First-principles data

With MS-PBEl, we obtain for AlTa5 (Cmmm, No. 65) a formation energy of -0.06 eV per atom. Calculations on BiLa4As2P (P2/m, No. 10) with r2SCAN+rVV10 yield a formation energy of -1.65 eV per atom. With r2SCAN meta-GGA, we obtain for K4Si23 (Pm-3n, No. 223) a formation energy of -0.03 eV per atom. Calculations on SnRuLa (P4/nmm, No. 129) with PBEsol+SOC (remark: doubtful: it includes the strain energy of another functional's geometry) yield a formation energy of -0.52 eV per atom. Calculations on SrHgTi2O6 (P42mc) with r2SCANh yield a formation energy of -2.79 eV per atom. With r2SCAN meta-GGA, we obtain for Al6Fe3MoSi2 (P4/mmm, No. 123) a formation energy of -0.27 eV per atom. With r2SCAN+rVV10, we obtain for LiI2Br (P1, No. 1) a formation energy of -0.82 eV per atom. With r2SCAN meta-GGA, we obtain for TeO2 (Ima2) a formation energy of -1.02 eV per atom. When TeO2 (P41212) is measured, the formation enthalpy is -321.9 kJ/mol, or -1.112 eV/atom (selected average of published calorimetric and EMF values). Calculations on GaCsSb2 (C2/c, No. 15) with r2SCAN+rVV10 yield a formation energy of -0.41 eV per atom. Calculations on Mo3Mn (P4/mmm) with r2SCAN meta-GGA yield a formation energy of 0.12 eV per atom. Calculations on Ni2IrPtSi2 (P3m1, No. 156) with N12 (remark: doubtful: it relaxed to a cell whose proportions differ from the given one's by over 8%) yield a formation energy of -0.63 eV per atom. Calculations on AlPd2Sr (R-3m, No. 166) with DFT (PBEsol) yield a formation energy of -0.72 eV per atom.